| Compound | Symmetry | Case | Theory | Remark | Result | expt. |
|---|---|---|---|---|---|---|
| Ba$_3$Ir(CN)$_3$ | #176 | - | HSE06 | - | calculated smallest direct band-gap energy E$_g$,dir 1.71 eV; calculated electronic band gap E$_g$ with SOC included 1.14 eV; calculated lowest direct bandgap including spin-orbit interaction 1.72 eV | - |
| CaAu$_2$Ga$_2$ | #129 | - | r2SCAN | - | ε′(633 nm) -14; imaginary dielectric function ε$_2$(633 nm) 19 | - |
| CsRb$_2$Ir$_3$S$_6$ | #8 | +1% (001) biaxial strain | HSE06 | - | calculated E$_{gap}$ 2.3 eV | - |
| RhPd | R-3m | - | r2SCAN | - | cell volume per atom 14 A^3/atom | - |
| P63/mmc Re(10-10) on Pnma Ca2Ge(001) | - | - | r²SCAN+rVV10 | this method failed a lab check: work of separation | W$_{sep}$ 2.37 J/m² | - |
| strontium germanate | #221 | - | HSE06 | - | calculated smallest direct band-gap energy E$_g$,dir 2.73 eV; calculated electronic band gap E$_g$ with SOC included 2.01 eV | smallest direct gap 3.5 eV (cubic perovskite), band gap 2.8 eV (cubic perovskite) |
| Ba₂CuTeO₆ | Cmc2₁ | - | r²SCAN+U | - | energy of the lowest non-ferromagnetic order relative to the ferromagnetic state -5 meV per magnetic atom | - |
| LiPuSbS4 | Imma | - | r²SCAN+rVV10 | - | hole effective mass along c 0.40 mₑ; hole effective mass along the b axis 0.70 mₑ; m$_h$* along a 1.7 mₑ | - |
| BaSrCoO$_4$ | #11 | - | HSE06 | - | ion-clamped dielectric constant 3.69; index of refraction (n) 1.92; birefringence Δn 0.049; reflectance in the transparent region below the gap 0.099; electronic polarisability 13.2 Å³ per formula unit | - |
| W$_3$TaN$_4$ | #6 | - | AM05 | - | calculated E$_{gap}$ 0.0 eV | - |
| Zn$_2$Fe$_3$CrO$_8$ | #166 | - | r²SCAN+U and HSE06 | - | ion-clamped dielectric constant 4.65; ionic dielectric constant ε$_{ion}$ 8.78; index of refraction (n) 2.16; birefringence Δn 0.013; reflectance in the transparent region below the gap 0.134; electronic polarisability 19.5 Å³ per formula unit | - |
| ordered Mg$_{0.25}$Hg$_{0.75}$Te | #115 | - | r2SCAN | - | heat of formation -0.4 eV/atom | - |
| Hf$_4$ZnC$_2$Bi | #187 | - | r2SCAN | - | K$_0$ 132 GPa | - |
| RbWSbO$_6$ | #46 | temperature: 300 | r2SCAN | - | largest principal value of the r2SCAN BTE lattice thermal conductivity tensor at 300 K 2.43 W/m·K; average lattice thermal conductivity κ$_L$ at 300 K without isotope scattering (Boltzmann transport equation, r2SCAN) 2.06 W/m·K; 4-phonon to total scattering rate ratio for heat-carrying modes (phonon BTE, r2SCAN, 300 K) 16.0 %; thermal-conductivity-weighted median phonon mean free path at 300 K from r2SCAN BTE calculations 3.5 nm; r2SCAN-BTE κ$_l$ ∥ a at 300 K 2.43 W/m·K; κ$_{lat}$,b (300 K, BTE, r2SCAN) 1.86 W/m·K | - |
| Ba$_2$CuAu$_6$Ge | #166 | - | r2SCAN | - | Ba 5p orbital occupancy per atom 6.0; Ba 5p-band center vs. E$_F$ (occupied states) -14.27 eV; Cu 3d orbital occupancy per atom 9.8; Cu 3d-band center vs. E$_F$ (occupied states) -2.85 eV; Au 5d orbital occupancy per atom 9.8; Au 5d-band center vs. E$_F$ (occupied states) -4.69 eV | - |
| Cs$_2$CaClI$_3$ | #71 | (0 1 0) surface, film thickness 6.0 Å | SG4 | - | calculated direct gap E$_g$,dir 4.175 eV | - |
| potassium sulphate | #62 | - | r2SCAN | - | modulus of rigidity (G) 18.6 GPa; Young's modulus (Y) 47.3 GPa; Poisson's ratio 0.27; volumetric mass density 2.69 g/cc; bulk modulus 34.4 GPa; A$_U$ 0.12 | shear modulus 17.4 GPa, Young's modulus 44.1 GPa, Poisson's ratio 0.27, density 2.66 g/cm³ (arcanite) |
| Ni$_2$O(PO$_4$) | #141 | (1 0 3) surface, O termination above P | r2SCAN | - | work function 7.5 eV | - |
| Mg4In4Ge | Cm | - | r2SCAN | - | average Ge-site bond length (12 nearest neighbors) 3.206 angstrom | - |
| Mn$_2$CrSi | #225 | - | r2SCAN | - | partial DOS of Mn 3d states at E$_F$ per eV and Mn atom 1.03; partial DOS of Cr 3d states at E$_F$ per eV and Cr atom 0.98; partial DOS of Si 3p states at E$_F$ per eV and Si atom 0.34 | - |
| UTe₄Br₅ | P-1 | - | r²SCAN+rVV10 | - | Te–Te nearest-neighbor distance 2.63 angstrom; U–Br nearest-neighbor distance 2.69 angstrom | - |
| MnNiSi$_4$ | #123 | - | MACE-MPA-0 (machine-learned potential) | - | lowest optical-branch frequency at the BZ center (negative for an imaginary mode) 87.70 cm-1 | - |
| Fr2KAlCl6 | Fm-3m | Cs substituting for K, 1 in 4 | HSE06 | doubtful: it includes the strain energy of another functional's geometry | ΔE$_{sub}$ 0.3 eV | - |
| LaV(PO$_4$)$_2$ | #12 | - | HSE06 | - | calculated E$_{gap}$ 3.2 eV | - |
| Sc$_6$RuP$_2$ | #189 | - | r2SCAN | - | density of states at the Fermi energy 0.73 per eV per atom | - |
| ordered Mg$_{0.75}$Zn$_{0.25}$O | #221 | (1 0 0) surface, Mg$_2$O$_2$ termination above MgZnO$_2$, from the bulk band edges | r2SCAN | - | surface ionization potential (IP) 4.4 eV | - |
| magnesia | #225 | (Na$_{Mg}$–Ga$_{Mg}$) defect complex | HSE06 | - | metastable acceptor ionization energy (0/1-) 6.26 eV; metastable (0/1-) thermodynamic transition level below the conduction band edge 0.28 eV; metastable (1-/2-) thermodynamic transition level above the valence band edge 5.84 eV; metastable (1-/2-) thermodynamic transition level below the conduction band edge 0.70 eV | - |
| Ba4SrO5 | I4/m | - | r2SCAN | - | one-dimensional rms displacement of Ba atoms at 0 K 0.039 angstrom; one-dimensional rms displacement of Sr atoms at 0 K 0.043 angstrom; one-dimensional rms displacement of O atoms at 0 K 0.071 angstrom | - |
| Ca$_3$NiGa$_3$Si$_2$ | #189 | - | r2SCAN | - | Si 3p orbital occupancy per atom 3.5; Si 3p-band center vs. E$_F$ (occupied states) -2.03 eV | - |
| BWO | #29 | point defect Cr$_{W}$ | r²SCAN with HSE06 band edges | - | (3-/4-) thermodynamic transition level above the valence band edge 3.11 eV | - |
| Ti$_2$Ta$_2$NbC$_5$ | #160 | - | r2SCAN | - | partial DOS of Ti 3d states at E$_F$ per eV and Ti atom 0.32; partial DOS of Ta 5d states at E$_F$ per eV and Ta atom 0.43; partial DOS of Nb 4d states at E$_F$ per eV and Nb atom 0.54; partial DOS of C 2p states at E$_F$ per eV and C atom 0.15 | - |
| HfAu | #129 | - | r2SCAN | - | average interband ε₂ between 800 and 2500 nm 14 | - |